First-principles data

Compound  Symmetry  Case  Theory  Remark  Result  experimental value
Ba2CaPt2  P4/mbm, no. 127  -  r²SCAN  -  permittivity at 633 nm (ε1) 5.0; permittivity at 633 nm (ε2) 9.0  -
Mo2SeS3  P3m1, no. 156  -  HSE06  -  calculated band gap 1.17 eV  Mo2SeS3 (alloy, P63/mmc): optical gap = 1.79 eV (1 layer, photoluminescence)
La4RuPd2  C2/m, no. 12  -  r²SCAN  -  volume 28.2 Å³ per atom  -
a-P0.7Si0.3O2.35 deposited on Ge  -  -  r²SCAN  a learned potential made the glass; this method failed its lab check  insulator density 1.936 g/cm³; insulator's optical permittivity 1.970  -
Y4RuCu2Zn  R-3m, no. 166  Mössbauer hyperfine parameters of 99Ru  r²SCAN  -  isomer shift against Ru metal (Ru) 0.11 mm/s; quadrupole coupling (Ru) 0.17 mm/s; field gradient Vzz (Ru) 2.15 ×10²¹ V/m²; field gradient's asymmetry (Ru) 0.00  -
ZnGa2O4  Imma  -  r²SCAN  -  volume 10.3 Å³ per atom  -
ZrB  Pnma, no. 62  -  r²SCAN  -  interband ε2 (3 eV) 13; interband ε2 (5 eV) 9.9  -
Rb5CuBiSb  R3m, no. 160  -  PBEsol  -  hole mass (harmonic mean over directions) 1.064 m_e; shear modulus (Hill average) 4.78 GPa; Young's modulus (Hill average) 12.91 GPa; highest zone-centre vibration of the computed cell 228.1 cm⁻¹; energy of mixing from Rb5CuSb2 and Rb5CuBi2 in the R-3m structure 0.513 meV/atom; Poisson's ratio (Hill average) 0.351  -
MgScGaO4  Imma, no. 74  point defect V_{O}, Wyckoff site 8h, x = 0, y = 0.01, z = 0.25  r2SCAN with HSE06 band edges  further charges may be stable  transition level above valence band (+2/+1) 2.89 eV; transition level below conduction band (+2/+1) 1.89 eV; transition level above valence band (+1/0) 2.95 eV; transition level below conduction band (+1/0) 1.83 eV  -
B18C5N17  I-4, no. 82  -  r²SCAN  -  bulk modulus 386 GPa  -
SrBi6O4(PO4)4  P-1, no. 2  point defect Sn_{Bi}, 2i site, fractional coordinates 0.19, 0.7, 0.67, growth regime where this defect forms most readily  r2SCAN with HSE06 band edges  further charges may be stable  formation energy with Fermi level in mid gap 1.21 eV  -
PtCo4In  P-6m2, no. 187  -  MACE-MPA-0 (machine-learned potential)  -  formation energy 0.21 eV per atom  -